First-principles data

| formula | symmetry | system | functional | result | measured |
|---|---|---|---|---|---|
| lithium hexafluorotitanate | P42/mnm, #136 | - | r2SCAN+U | formation energy -3.49 eV/atom | - |
| β-HgS | F-43m | - | DFT-r2SCAN | density 7.42 g/cm³; cohesive energy 1.92 eV/atom; states at Fermi level 0.004 per eV per atom | density = 7.7 g/cm³ (metacinnabar (α', cubic)), cohesive energy = 95 kcal/mol (four-coordinate structure) |
| hexagonal Laves phase CaMg2 | - | - | DFT-PBEsol | logarithmic mean energy of the phonons that couple 17.4 meV; product of λ and the phonons' mean square energy 78 meV² | - |
| Na3HS | R-3c, #167 | - | DFT-r2SCAN | net magnetic moment 0.00 μB/atom | - |
| triclinic dimagnesium diborate | - | - | DFT-r2SCAN | density 2.92 g/cm³; energy above competing phases -21 meV/atom; cohesive energy 6.18 eV/atom | density = 2.92 g/cm³ (triclinic) |
| zinc silicon nitride | R3m, #160 | - | vdW-DF | lowest optical phonon at the zone centre (negative if imaginary) 160.6 cm⁻¹ | - |
| 1T-hafnium(IV) sulfide | - | ultrathin sheet, 1 layer | PET-OMat-S+D3(BJ) (machine-learned potential) | cleavage energy 0.40 J/m2 | - |
| TiVF6 | R-3, #148 | - | r2SCAN+rVV10 | calculated least direct gap 0.45 eV | - |
| KBS3 | Cc | wavelength: 1064 | at 1064 nm, r2SCAN carried to HSE06's gap by Miller's rule | phase-matched effective d at 1064 nm in the best direction 0.96 pm/V; phase-matched d²/n³ at 1064 nm 0.15 pm²/V²; powder's d at 1064 nm 3.62 pm/V; largest d for like polarisations at 1064 nm 8.81 pm/V | - |
| WTaC2 | Imm2, #44 | on the lattice of WMoC2 | DFT-r2SCAN | density of states within about 0.2 eV of the Fermi level 0.527 states/eV per atom; mean Fermi velocity 3.601 10⁵ m/s; Drude plasma energy (mean over directions) 4.692 eV; resistivity times mean free path, ρλ (mean over directions) 9.720 10⁻¹⁶ Ω m² | - |
| SnMoO4 | P213, #198 | - | r2SCAN+rVV10 | calculated band gap 3.12 eV | - |
| RbClF2 | R-3m, #166 | - | DFT-HSE06 | calculated least direct gap 5.57 eV | - |
| Na3SbF2 | P-3m1, #164 | wavelength: 633, thickness: 10 | DFT-r2SCAN | least plasma energy over polarisations 0.00 eV; width of the clear window above the lowest plasmon 0.00 eV; reflectance at 633 nm 19 %; plasmonic quality −ε1/ε2 at 633 nm 0.00; lightness L* 72; redness a* -16 | - |
| wurtzite AlN | P63mc | - | DFT-PBEsol | lowest optical phonon at the zone centre (negative if imaginary) 233.3 cm⁻¹; mean lattice thermal conductivity at 300 K 305.1 W/(m K); lattice thermal conductivity across the c axis at 300 K 314.8 W/(m K); lattice thermal conductivity along the c axis at 300 K 285.8 W/(m K); mean lattice thermal conductivity at 300 K with a single isotope of each element 305.5 W/(m K) | thermal conductivity = 2.5 W/(cm K) (wurtzite, single crystal, 300 K), thermal conductivity = 180 W/(m K) (wurtzite, ceramic), thermal conductivity = 285 W/(m K) (hexagonal) |
| dirubidium sulfide | Pbcm, #57 | - | DFT-r2SCAN | density 2.95 g/cm³; cohesive energy 2.65 eV/atom | Rb2S (Fm-3m): density = 2.91 g/cm³ (293 K), cohesive energy = 2.75 eV per atom (heats of formation) |
| LiInF4 | Pbcn, #60 | - | DFT-HSE06 | calculated least direct gap 6.69 eV | - |
| B19 MoPt | - | +2.25% biaxial strain in the (010) plane | MACE-MPA-0 (machine-learned potential) | energy relative to the unstrained cell 24.93 meV/atom; mean in-plane stress, positive in tension 11.05 GPa | - |
| BaPt2P2 | P4/mmm | - | DFT-r2SCAN | net magnetic moment 0.00 μB/atom | - |
| FeMo2S4 | C2/c, #15 | - | DFT-r2SCAN | density-of-states mass of the electrons 3.96 mₑ; electron mass in the lightest direction 2.34 mₑ; electron mass in the heaviest direction 4.85 mₑ; electrons' distance to the next band at their edge 0.40 eV; density-of-states mass of the holes 1.61 mₑ; hole mass in the lightest direction 0.85 mₑ | - |
| Sr7Ag2Al12O24 | R3m, #160 | - | DFT-r2SCAN | net magnetic moment 0.00 μB/atom | - |
| scandium oxide fluoride | Pmmn, #59 | - | DFT-r2SCAN | electronic permittivity 3.48 | - |
| MgZrF6 | Fm-3m | - | DFT-r2SCAN | density 3.00 g/cm³; energy above competing phases -3 meV/atom; cohesive energy 5.55 eV/atom | - |
| CdCl2-type cobaltous chloride | R-3m, #166 | - | r2SCAN+rVV10 | volume 20.5 Å³/atom | volume = 21.09 Å³/atom (diffraction) |
| ordered Mg0.5Zn0.5O | P4/mmm, #123 | +2.4% biaxial strain in the (001) plane, other dimensions held | rigid-ion Morse (force field) | energy relative to the unstrained cell 12.55 meV/atom; mean in-plane stress, positive in tension 8.336 GPa | - |
| InIO5 | C2/m, #12 | - | HSE06+D3 | formation energy -0.54 eV/atom | - |
| TaF5 | I4/mmm | - | r2SCAN+rVV10 | volume 14.8 Å³/atom | TaF5 (C2/m): volume = 14.23 Å³/atom (diffraction) |
| LiSbF6 | R-3 | - | DFT-r2SCAN | density 3.96 g/cm³; energy above competing phases -151 meV/atom; cohesive energy 3.92 eV/atom | - |
| ZrN | Fm-3m | on the lattice of TiN | DFT-r2SCAN | calculated band gap 0.00 eV | unstrained ZrN (phase not stated): band gap = 0 eV (metallic, no gap) |
| ordered ZnS0.5Te0.5 | P-4m2, #115 | +3.6% biaxial strain in the (001) plane | TASK | mean electron effective mass 0.22 m_e | - |
| Heusler HfPd2Al | Fm-3m, #225 | - | rSCAN | density of states within about 0.2 eV of the Fermi level 0.550 states/eV per atom; mean Fermi velocity 4.888 10⁵ m/s | - |
| Ca3In | Fm-3m, #225 | - | DFT-r2SCAN | share of sunlight that a flat surface absorbs 40 %; plasmonic quality −ε1/ε2 at 532 nm 0.61; reflectance at 532 nm 59 %; transmittance of daylight through a film 10 nm thick 33 %; contrast of the reflectance between polarisations at 532 nm 0 points | - |
| CaEuAs2 | P63/mmc, #194 | - | DFT-r2SCAN | volume 27.3 Å³/atom | - |